First-principles data

Task: estimate the r2SCAN result for Li4Fe3CoAs4 (space group Pban).
Answer: largest site-resolved magnetic moment 2.83 μ_B, magnetization 0.00 T and absolute spin polarisation at the Fermi level 0.00 %

Task: estimate the rev-vdW-DF2 result for SrPd2SiP (space group I4mm).
Answer: theoretical band gap 0.0 eV

Task: estimate the r2SCAN result for Sc4GePSe2 (space group P2/m).
Answer: CIE L* 68, a* value 2, color parameter b* 5 and C* 5

Task: estimate the r2SCAN result for Mg6Pd5Sn (space group Immm).
Answer: elastic stiffness C44 59.4 GPa, elastic stiffness C55 16.1 GPa and elastic stiffness C66 60.4 GPa

Task: estimate the r2SCAN result for SrLaAu2 (space group P4/mmm).
Answer: 450 nm reflectance 24 %, 550 nm reflectance 63 %, 633 nm reflectance 63 % and 650 nm reflectance 61 %

Task: estimate the HSE06 + SOC result for In0.8125Ga0.1875As0.0625P0.9375/In0.5Al0.1875Ga0.3125As0.5P0.5 on InP(001).
Answer: Ec(In0.5Al0.1875Ga0.3125As0.5P0.5) - Ec(In0.8125Ga0.1875As0.0625P0.9375) 0.0960 eV, Ev(In0.8125Ga0.1875As0.0625P0.9375) - Ev(In0.5Al0.1875Ga0.3125As0.5P0.5) -0.117 eV, theoretical Eg(In0.8125Ga0.1875As0.0625P0.9375) 1.32 eV and theoretical Eg(In0.5Al0.1875Ga0.3125As0.5P0.5) 1.30 eV

Q: What does r2SCAN give for a PdSi/In2AsP(110) stack?
A: The specific interface energy γi is 0.64 J m⁻².

Measurements on SiC (P63mc) find a band gap of 3.2 eV (2H).
Q: What does r2SCAN give for wurtzite carborundum?
A: The theoretical band gap is 2.6 eV.

Task: estimate the r2SCAN result for AgAsOF4 (space group P21/c).
Answer: principal EFG component Vzz at the O site -14.0 ×10²¹ V/m², quadrupole asymmetry parameter for oxygen 0.65, O quadrupolar coupling constant CQ (absolute value) 8.69 MHz and highest pure quadrupole resonance frequency of oxygen 2.44 MHz

Q: What does r2SCAN+rVV10 give for F-43m YNiSb(110) on R-3c LaAlO3(10-14)?
A: The separation work is 1.05 J m⁻², the shortest interatomic distance across the interface is 1.97 Å and the dipole potential step across the interface is 0.483 eV.

Task: estimate the r2SCAN result for normal spinel magnesium orthostannate.
Answer: average volume of magnesium atoms by Bader partitioning 4.5 Å3, average volume of tin atoms by Bader partitioning 12.7 Å3 and average volume of oxygen atoms by Bader partitioning 14.3 Å3

Q: What does r2SCAN+rVV10 with HSE06 band edges give for Sb_Se in Ge4Se9 (space group Pca21) (Wyckoff 4a (0.15, 0.34, 0.48), at the chemical potential limit that most favors the defect)?
A: The ΔEf(q = +1) with the Fermi energy at the VBM is 1.31 eV, the ΔEf(q = 0) with the Fermi energy at the VBM is 2.01 eV and the ΔEf(q = -1) with the Fermi energy at the VBM is 3.62 eV.

Measurements on GaAl2N3 (alloy, P63mc) find a band gap of 4.87 eV (film, optical transmittance and reflectance).
Q: What does HSE06 give for GaAl2N3 (space group Immm) (biaxially strained by -1.5% in the (010) plane)?
A: The theoretical min. direct gap is 4.644 eV.

Q: What does r2SCAN+rVV10 give for CoPt(001) on SiTe2(01-11)?
A: The separation work is 2.78 J m⁻², the shortest interatomic distance across the interface is 2.25 Å and the contact potential difference (CPD) is -0.86 eV.

Q: What does r2SCAN give for CaWON2 (space group P1)?
A: The formation enthalpy is -1.5 eV atom⁻¹.

Q: What does SG4 give for Na2KPS4 (space group I-42m)?
A: The formation enthalpy is -0.9 eV atom⁻¹.

Task: estimate the PET-OMat-S (machine-learned potential) result for MgCdBeSnS4 (space group I-4).
Answer: formation enthalpy -0.8 eV atom⁻¹

Q: What does r2SCAN+rVV10 give for VMo3Se8 (space group P-6m2)?
A: The V 3d partial density of states at the Fermi level per eV per V atom is 0.31, the Mo 4d partial density of states at the Fermi level per eV per Mo atom is 0.033 and the Se 4p partial density of states at the Fermi level per eV per Se atom is 0.013.

Q: What does SOGGA give for Rb2KAu3Bi2 (space group R-3m)?
A: The hole conductivity effective mass (directional harmonic mean) is 0.404 m_e.

Q: What does r2SCAN+rVV10 give for Tl2SnTe5 (space group I4/mcm)?
A: The 6s orbital population per Tl atom (occupied states) is 1.9, the occupied Tl 6s band center relative to the Fermi level is -5.32 eV, the 6p orbital population per Tl atom (occupied states) is 1.1, the 5s orbital population per Sn atom (occupied states) is 1.4, the occupied Sn 5s band center relative to the Fermi level is -8.26 eV and the 5p orbital population per Sn atom (occupied states) is 2.2.

Q: What does HSEsol give for body-centered orthorhombic beryllium dihydride?
A: The theoretical lowest direct bandgap is 6.29 eV.

Q: What does r2SCAN with HSE06 band edges give for Ti_i in Cu2TiTe3 (space group C2/m) (remark: further charges may be stable)?
A: The unpaired electron number in the q = +2 state is 2, the unpaired electron number in the q = +1 state is 3 and the unpaired electron number in the q = 0 state is 4.

Task: estimate the PBEsol + SOC result for La2Rh2Au (space group Cmmm).
Answer: ħω_max 22 meV

Task: estimate the r2SCAN+rVV10 result for Au(111) on GaSe(0001) [P63/mmc].
Answer: shortest interatomic distance across the interface 3.17 Å and dipole potential step across the interface 0.938 eV